At the LDA level, L10 CoPt ([100]–[001] shear strain: +3.38%) shows a D(E) averaged from about 0.2 eV below to about 0.2 eV above EF of 1.196 states/eV per atom, a ⟨vF⟩ of 3.765 10⁵ m/s, a near-EF spin polarization of -50.09 %, a largest atomic spin magnetic moment of 1.665 μ_B, a strain energy of 7.295 meV atom⁻¹ and a shear stress component of 5.400 GPa. When CoPt (P4/mmm) is measured, the ordered moment is 1.7 μB (for Co, on a powder).

At the PBEsol+DMFT level, a neutral vacant Mn site in dimanganese nitride (P-31m, no. 162) (simulation box of 27 atoms) shows a largest persistent d-electron local moment in the paramagnet of 2.338 μ_B and a max. instantaneous d moment of 2.921 μ_B.